The first ionization potential of Ho is 6.02 eV. For Sc, the first ionization potential is 6.56 eV. Tables give the first ionization potential of In as 5.79 eV. In the gas phase, Ag has a first ionization potential of 7.58 eV as a free atom.